DFT results

Calculations on H_i-Si_In in zinc-blende InP with HSE06 hybrid DFT (remark: shallow levels aren't counted) yield a highest stable charge of 2 e and a lowest stable charge of 0 e.

Calculations on K3(S2O7)(HSO4) (P21/c) with r2SCAN meta-GGA yield an energy above hull of 1 meV/atom, a cohesive energy of 4.25 eV/atom and a density of 2.48 g/cm³.

With r2SCAN meta-GGA, we obtain for SnSi6C (P-42m, tetragonal) (+2.4% equibiaxial strain in (001)) a strain normal to the (001) plane of -2.147 %.

With r2SCAN+rVV10, we obtain for LiAl2(OH)6Br layered double hydroxide a quadrupole coupling size (Br) of 2.16 MHz and a highest NQR line (Br) of 1.08 MHz.

Calculations on YZnAsO (P4/nmm) with HSE06 hybrid DFT yield a computed smallest direct gap of 1.848 eV. In experiments on YZnAsO (P4/nmm), the band gap is 1.9 eV (optical).

With PET-OMAD-S (machine-learned potential), we obtain for Y3AlO (Pm-3m, cubic) a volume of 20.6 Å³ per atom.

Calculations on KCoUSe3 (Cmcm, orthorhombic) with r2SCAN+rVV10 yield an energy above hull of 0.0 meV/atom, a cohesive energy of 4.58 eV/atom, a density of 6.10 g/cm³ and a formation energy with spin-orbit coupling of -1.243 eV/atom.

Calculations on Sc3TiGa4 (Pmma, orthorhombic) with r2SCAN meta-GGA yield a magnetisation of 0.10 T and a spin polarisation at Fermi level of -45 %.

Calculations on Sr3BrCl5 (C2/m) with r2SCAN+rVV10 yield an energy above hull of 93 meV/atom, a cohesive energy of 4.31 eV/atom and a density of 2.84 g/cm³.

With r2SCAN meta-GGA, we obtain for Sc2(SeO3)2(SeO4) (P21/c) (at 300 K) a lattice thermal conductivity (b) of 1.1 W/(m K) and a lattice thermal conductivity (c) of 0.77 W/(m K).

Calculations on PdGeS3 (Cmc21, orthorhombic) with r2SCAN+rVV10 yield an elastic constant (C44) of 17.8 GPa, an elastic constant (C55) of 24.9 GPa and an elastic constant (C66) of 0.0 GPa.

With HSE06 hybrid DFT, we obtain for MgSnN2 (Pbam) a volume of 14.0 Å³ per atom.